[BLYP] hcp thulium: modulus of elasticity in shear (isotropic) = 28.2 GPa, E_iso = 69.7 GPa, ν_iso = 0.235, C11 = 80.5 GPa, C12 = 25.4 GPa, C13 = 24.0 GPa; vs experiment: shear modulus = 30.5 GPa (hexagonal), Young's modulus = 73.9 GPa (hcp), Poisson's ratio = 0.213 (polycrystal, 295 K), C11 = 92.5 GPa (ultrasonic velocities at room temperature), C12 = 33.5 GPa (ultrasonic velocities at room temperature)
[rev-vdW-DF2] Bi4Ge3O12 in I-43d: modulus of elasticity in shear (isotropic) = 42.6 GPa, E_iso = 102 GPa, ν_iso = 0.199, C11 = 118 GPa, C12 = 26.1 GPa, C13 = 26.1 GPa; vs experiment: C11 = 115.8 GPa (single crystal, 298 K), C12 = 27 GPa (single crystal, 298 K)
[r²SCAN] chromium aluminum carbide MAX phase in P6₃/mmc: modulus of elasticity in shear (isotropic) = 134 GPa, E_iso = 317 GPa, ν_iso = 0.183, C11 = 347 GPa, C12 = 64.6 GPa, C13 = 82.9 GPa; vs experiment: shear modulus = 105 GPa (polycrystal, ultrasonic speeds of sound), Young's modulus = 288 GPa (211 MAX phase), Poisson's ratio = 0.2
[MS2] gupeiite (triiron silicide): modulus of elasticity in shear (isotropic) = 127 GPa, E_iso = 323 GPa, ν_iso = 0.268, C11 = 331 GPa, C12 = 182 GPa, C13 = 182 GPa; vs experiment: shear modulus = 88 GPa (experimental value quoted from Rausch and Kayser), Young's modulus = 228 GPa (experimental value quoted from Rausch and Kayser), C11 = 232 GPa (single crystal, 293 K, ultrasonic), C12 = 156 GPa (single crystal, 293 K, ultrasonic)
[r2SCAN+rVV10] powellite (calcium molybdate): modulus of elasticity in shear (isotropic) = 42.6 GPa, E_iso = 110 GPa, ν_iso = 0.295, C11 = 160 GPa, C12 = 71.2 GPa, C13 = 52.4 GPa; vs experiment: shear modulus = 39.9 GPa (powellite, single crystal, 298 K, isotropic average), Young's modulus = 103 GPa, Poisson's ratio = 0.29, C11 = 144.7 GPa (single crystal), C12 = 64.8 GPa (single crystal, 293 K), C13 = 46.6 GPa (tetragonal, single crystal, 298 K)
[r²SCAN] fcc platinum: modulus of elasticity in shear (isotropic) = 49.9 GPa, E_iso = 141 GPa, C11 = 330 GPa, C12 = 242 GPa, C13 = 242 GPa, C33 = 330 GPa; vs experiment: shear modulus = 61 GPa (fcc, commercial purity), Young's modulus = 167 GPa (polycrystal, drawn), C11 = 346.7 GPa (single crystal, 300 K), C12 = 251 GPa (fcc)
[r2SCAN0] scheelite-type hafnium germanate: modulus of elasticity in shear (isotropic) = 115 GPa, E_iso = 299 GPa, ν_iso = 0.305, C11 = 473 GPa, C12 = 195 GPa, C13 = 154 GPa
[RPBE] wolframite indium tantalate in P2/c: modulus of elasticity in shear (isotropic) = 63.5 GPa, E_iso = 168 GPa, ν_iso = 0.320, C11 = 228 GPa, C12 = 120 GPa, C13 = 125 GPa
[SCAN] chalcopyrite cadmium germanium arsenide: modulus of elasticity in shear (isotropic) = 31.2 GPa, E_iso = 80.2 GPa, ν_iso = 0.284, C11 = 93.0 GPa, C12 = 46.6 GPa, C13 = 49.1 GPa; vs experiment: shear modulus = 28 GPa, Young's modulus = 76.2 GPa, Poisson's ratio = 0.315, C11 = 98 GPa (single crystal), C12 = 59.6 GPa (tetragonal, single crystal, 298 K), C13 = 59.7 GPa (chalcopyrite, single crystal, 290 K, ultrasonic wave velocity)
[vdW-DF2] EuB₆ (europium hexaboride) in Pm3̄m: modulus of elasticity in shear (isotropic) = 107 GPa, E_iso = 259 GPa, ν_iso = 0.207, C11 = 410 GPa, C12 = 15.6 GPa, C13 = 15.6 GPa; vs experiment: C11 = 415 GPa (single crystal, 200 K, ultrasonic), C12 = 42 GPa (single crystal, 200 K, ultrasonic)
[SCAN] cesium silver bismuth bromide double perovskite: modulus of elasticity in shear (isotropic) = 10.0 GPa, E_iso = 26.6 GPa, ν_iso = 0.329, C11 = 43.7 GPa, C12 = 17.0 GPa, C13 = 17.0 GPa; vs experiment: Young's modulus = 22.6 GPa, C11 = 44.5 GPa (by inelastic x-ray scattering, on a single crystal), C12 = 17.63 GPa (single crystal, inelastic X-ray scattering)
[OFR2] hexagonal close-packed osmium: modulus of elasticity in shear (isotropic) = 275 GPa, E_iso = 682 GPa, ν_iso = 0.237, C11 = 784 GPa, C12 = 244 GPa, C13 = 241 GPa; vs experiment: shear modulus = 275.2 GPa (single crystal, Hill average of measured single-crystal constants), Young's modulus = 675.2 GPa (single crystal, Hill average of measured single-crystal constants), Poisson's ratio = 0.25 (hcp, 298 K, annealed), C11 = 749.5 GPa (single crystal, 300 K), C12 = 229.9 GPa (single crystal, 300 K), C13 = 217.8 GPa (single crystal, 300 K)